When 3R-TaSe2 is calculated with LDA, the volume per atom is 20.6 Å3/atom. When TaSe2 (P63/mmc) is measured, the volume is 21.75 Å³/atom (diffraction).
We ran r²SCAN on CaFeNiAs2 in No. 119 and found that its highest spin moment in any atom-centred sphere is 2.59 Bohr magnetons.
When Ca2Ru3Ir2B4 in No. 69 is calculated with r²SCAN, the Vzz(Ca) is -2.99 ×10²¹ V/m², the Ca-site field-gradient asymmetry parameter is 0.69, the Ca quadrupolar coupling magnitude is 2.95 MHz, the Ca NQR frequency ν_NQR (highest line) is 0.600 MHz, the Vzz(B) is 1.04 ×10²¹ V/m² and the B-site field-gradient asymmetry parameter is 0.26.
We ran r²SCAN on GdRh3B2 in No. 191 (remark: metallic, and in good metals electrons carry most of the heat) and found that its Wiedemann–Franz estimate of the electron thermal conductivity in PBEsol at room temperature is 22 W/m-K, its B/G ratio is 3.17, its longitudinal sound velocity is 5.49 km s⁻¹, its vt is 2.59 km s⁻¹, its average elastic wave velocity vm is 2.91 km s⁻¹, its Debye characteristic temperature is 367 K and its minimum phonon thermal conductivity is 1.1 W/m-K.